Computed values

Be16BC7 (space group R-3m) by r²SCAN -> volume 6.9 A^3/atom
Co₂CsAs₂ (space group Amm2) by r²SCAN -> volume 22.7 A^3/atom
Zr5In2C3 (space group R-3m) by r²SCAN -> volume 17.4 A^3/atom
V3Mn6AlSi2 (space group Immm) by r²SCAN -> volume 13.3 A^3/atom
NbZr₄CN₄ (space group R3m), (0001)-plane biaxial strain: +1.2% by PET-MAD-S 1.6 (machine-learned potential) -> volume 12.2 A^3/atom
ordered Ta₀.₅Nb₀.₅S₂ (space group R3m), superlattice with 2/2 periodicity by rVV10 -> volume 19.8 A^3/atom
ZrSc₃N₄ (space group R3̄m) by r²SCAN -> volume 11.5 A^3/atom
Hf4ZrPd (space group P4/mmm) by r²SCAN -> volume 21.0 A^3/atom
Sn₄Ge₂Se₃Te₃ (space group P2/m) by r²SCAN -> volume 27.8 A^3/atom
CsCl-type TlI (space group Pm-3m) by HSE -> volume 38.7 A^3/atom [lab value: volume = 36.99 Å³/atom (diffraction)]
Cu₃Co₃Fe₂ (space group P4̄m2), -2% [110] uniaxial strain by EAM (force field) -> volume 11.5 A^3/atom
BiHf17Sn6O48 (space group C2) by r²SCAN -> volume 12.2 A^3/atom
AlTeS2 (space group R-3m) by r²SCAN -> volume 21.6 A^3/atom
Pb₂Ge₃ (space group R3̄m) by PET-MAD-S 1.6 (machine-learned potential) (remark: doubtful: it relaxed to a cell whose proportions differ from the given one's by over 8%) -> volume 29.8 A^3/atom
defect zinc-blende Si₃P₄ by r²SCAN -> volume 18.8 A^3/atom
m-hafnium oxide by r²SCAN+rVV10 -> volume 11.4 A^3/atom [lab value: volume = 11.53 Å³/atom (diffraction)]